{"compound": "perovskite KMgF3", "space_group": "Pm-3m", "expt.": "C44 = 50 GPa (298 K, ultrasonic pulse superposition)", "method": "r2SCAN+D4", "elastic stiffness coefficient c33 [GPa]": 152, "elastic stiffness coefficient c44 [GPa]": 50.7, "elastic stiffness coefficient c66 [GPa]": 50.7}
{"compound": "rhombohedral Cd6HgTe7", "space_group": "No. 160", "method": "DFT-PBEsol", "elastic stiffness coefficient c33 [GPa]": 67.73, "elastic stiffness coefficient c44 [GPa]": 12.25, "Poisson's ratio (Hill)": 0.347, "polycrystalline longitudinal sound velocity [km s⁻¹]": 3.136, "aggregate shear-wave velocity VS [km s⁻¹]": 1.519, "Debye temperature from elastic wave velocities [K]": 156.5}
{"compound": "La2Pt3NiIn2", "space_group": "P3m1", "method": "DFT-PBEsol", "elastic stiffness coefficient c33 [GPa]": 118.2, "elastic stiffness coefficient c44 [GPa]": 39.41, "Poisson's ratio (Hill)": 0.339, "polycrystalline longitudinal sound velocity [km s⁻¹]": 3.584, "aggregate shear-wave velocity VS [km s⁻¹]": 1.770, "Debye temperature from elastic wave velocities [K]": 214.9}
{"compound": "1T-HfS2", "space_group": "P-3m1", "method": "rev-vdW-DF2", "elastic stiffness coefficient c33 [GPa]": 40.48, "elastic stiffness coefficient c44 [GPa]": 11.44, "Poisson's ratio (Hill)": 0.213}
{"compound": "triclinic NaSi3BO8", "space_group": "No. 2", "method": "DFT-PBE", "elastic stiffness coefficient c33 [GPa]": 107, "elastic stiffness coefficient c44 [GPa]": 55.6, "elastic stiffness coefficient c66 [GPa]": 34.7}
{"compound": "tetragonal ScAl4Sb4P", "space_group": "No. 82", "method": "DFT-r2SCAN", "elastic stiffness coefficient c33 [GPa]": 83.54, "elastic stiffness coefficient c44 [GPa]": 27.62, "highest Gamma-point phonon wavenumber of the calculated cell [cm^-1]": 384.9, "mixing energy relative to ScAl4P5 and ScAl4Sb5 in the I-4 structure [meV atom⁻¹]": 36.28, "Poisson's ratio (Hill)": 0.328, "polycrystalline longitudinal sound velocity [km s⁻¹]": 4.725}
{"compound": "B1 strontium selenide", "method": "optB86b-vdW", "elastic stiffness coefficient c33 [GPa]": 107, "elastic stiffness coefficient c44 [GPa]": 21.2, "elastic stiffness coefficient c66 [GPa]": 21.2}
{"compound": "B32 LiIn", "expt.": "C44 = 26.66 GPa (single crystal, 293 K, ultrasonic)", "method": "r2SCAN+rVV10", "elastic stiffness coefficient c33 [GPa]": 51.7, "elastic stiffness coefficient c44 [GPa]": 39.3, "elastic stiffness coefficient c66 [GPa]": 39.3}